Within r2SCAN, rutile vanadium dioxide (#136) is found to have a largest local moment of 0.89 Bohr magnetons, a saturation magnetization of 0.40 T and a magnitude of the spin polarization at the Fermi level of 100 %.
Within r2SCAN, hexagonal Cr1 H3 Rb1 (#194) (remark: the magnetic order is undecided) is found to have a largest local moment of 2.82 Bohr magnetons, a saturation magnetization of 0.00 T, a magnitude of the spin polarization at the Fermi level of 0.0 % and an energy advantage of parallel spin alignment over the best alternative arrangement of -3.8 meV per magnetic atom.
cubic Fe1 Os2 Sn1 (#225) was studied in r2SCAN, where its largest local moment equals 3.35 Bohr magnetons, its saturation magnetization equals 0.84 T, its magnitude of the spin polarization at the Fermi level equals 27 % and its energy advantage of parallel spin alignment over the best alternative arrangement equals 102 meV per magnetic atom.
Within r2SCAN+U, orthorhombic Fe2 Hg1 Nb1 O6 (#71) is found to have a largest local moment of 3.90 Bohr magnetons, a saturation magnetization of 0.00 T and an energy advantage of parallel spin alignment over the best alternative arrangement of -107 meV per magnetic atom.
cubic F6 Hf1 Ti1 (#225) was studied in r2SCAN, where its largest local moment equals 1.35 Bohr magnetons and its saturation magnetization equals 0.00 T.
orthorhombic Co1 Cs1 F5 Pd1 (#74) was studied in r2SCAN+rVV10, where its largest local moment equals 2.61 Bohr magnetons, its saturation magnetization equals 0.28 T and its energy advantage of parallel spin alignment over the best alternative arrangement equals 9 meV per magnetic atom.
CrRu (Cmcm) was studied in r2SCAN, where its largest local moment equals 2.86 Bohr magnetons, its saturation magnetization equals 0.00 T, its magnitude of the spin polarization at the Fermi level equals 0.0 % and its energy advantage of parallel spin alignment over the best alternative arrangement equals -257 meV per magnetic atom.
Within r2SCAN+U, trigonal Ba3 Ni3 O8 (#164) (remark: the magnetic order is undecided) is found to have a largest local moment of 1.88 Bohr magnetons, a saturation magnetization of 0.34 T, a magnitude of the spin polarization at the Fermi level of 100 % and an energy advantage of parallel spin alignment over the best alternative arrangement of -26 meV per magnetic atom.
EuB8O7N4 (P1) was studied in r2SCAN (remark: the magnetic order is undecided), where its largest local moment equals 6.75 Bohr magnetons, its saturation magnetization equals 0.39 T, its magnitude of the spin polarization at the Fermi level equals 84 % and its energy advantage of parallel spin alignment over the best alternative arrangement equals 0.0 meV per magnetic atom.
Chevrel-phase lead molybdenum sulfide was studied in r2SCAN (remark: the magnetic order is undecided), where its largest local moment equals 0.12 Bohr magnetons, its magnitude of the spin polarization at the Fermi level equals 11 % and its energy advantage of parallel spin alignment over the best alternative arrangement equals 1 meV per magnetic atom.
In the lab, Mg1 O4 V2 (tetragonally distorted spinel, I-4m2) shows an ordered moment of 0.47 μB (for V, neutron diffraction). monoclinic Mg1 O4 V2 (#14) was studied in PBE+U, where its largest local moment equals 1.48 Bohr magnetons, its saturation magnetization equals 0.00 T and its energy advantage of parallel spin alignment over the best alternative arrangement equals -5 meV per magnetic atom.
Within r2SCAN+rVV10, rhombohedral Mn3 Pd1 Rh3 Sn1 (#160) is found to have a largest local moment of 4.03 Bohr magnetons, a saturation magnetization of 1.38 T, a magnitude of the spin polarization at the Fermi level of 55 % and an energy advantage of parallel spin alignment over the best alternative arrangement of 26.9 meV per magnetic atom.
triclinic cobalt(III) oxide (Co2O3) (#2) was studied in r2SCAN+U, where its largest local moment equals 2.98 Bohr magnetons, its saturation magnetization equals 0.00 T and its energy advantage of parallel spin alignment over the best alternative arrangement equals -22 meV per magnetic atom.
Within r2SCAN, cubic Co7 Mg1 (#225) is found to have a largest local moment of 1.96 Bohr magnetons, a saturation magnetization of 1.52 T, a magnitude of the spin polarization at the Fermi level of 66 % and an energy advantage of parallel spin alignment over the best alternative arrangement of 140 meV per magnetic atom.
Experiment gives Ni2SiO4 (Pnma) an ordered moment of 2.08 μB (for Ni, 2 K, neutron powder diffraction). orthorhombic nickel orthosilicate (Ni2SiO4) (#62) was studied in r2SCAN+U (remark: the magnetic order is undecided), where its largest local moment equals 1.72 Bohr magnetons, its saturation magnetization equals 0.33 T and its energy advantage of parallel spin alignment over the best alternative arrangement equals -4 meV per magnetic atom.
Within r2SCAN+rVV10, triclinic Br1 Cl7 Ru1 (#2) is found to have a largest local moment of 1.17 Bohr magnetons, a saturation magnetization of 0.00 T and an energy advantage of parallel spin alignment over the best alternative arrangement of -1 meV per magnetic atom.